[MACE-MPA-0 (machine-learned potential)] Li2SiO3 (Cmc21): formation energy = -2.7 eV per atom; vs measured: formation enthalpy -390 kcal/mol (298 K, crystalline, from the elements)
[r2SCAN] actinium oxide (Ac2O3) (P-3m1), NM calculation: formation energy = -3.6 eV per atom
[r2SCAN] Cs4AgCd3F12 (I4/mmm): formation energy = -2.5 eV per atom
[r2SCAN] La2MnTiS6 (P21/c): formation energy = -1.9 eV per atom
[r2SCAN] DyScP2 (R-3m): formation energy = -1.8 eV per atom
[r2SCAN+rVV10] sodium hexatitanate (Na2Ti6O13) (C2/m): formation energy = -3.2 eV per atom; vs measured: formation enthalpy -6320 kJ/mol (powder, 298.15 K, hydrofluoric acid solution calorimetry)
[r2SCAN] Er3Os (Pnma): formation energy = -0.3 eV per atom
[LDA] TiCo2B4 (Immm) (remark: doubtful: it includes the strain energy of another functional's geometry): formation energy = -0.7 eV per atom
[r2SCAN] ordered Ba0.5Sr0.5Ga2 (P2/m): formation energy = -0.6 eV per atom
[PET-OMat-S (machine-learned potential)] KInBiH (P3m1): formation energy = -0.2 eV per atom
[r2SCAN] Ru4Rh5 (I4/mmm): formation energy = 0.0 eV per atom
[r2SCAN+rVV10] Cs3NaTe2 (Ibam): formation energy = -1.2 eV per atom
[r2SCAN] NaTiVO5 (C2/c): formation energy = -2.8 eV per atom
[r2SCAN+rVV10] Cs2CdI3Br (Immm): formation energy = -1.4 eV per atom
[r2SCAN] Sr2CaO2ClBr (I4mm): formation energy = -2.8 eV per atom
[PBE] orthorhombic zinc monoantimonide: formation energy = 0.0 eV per atom; vs measured: formation enthalpy -3.5 kcal/mol (298 K)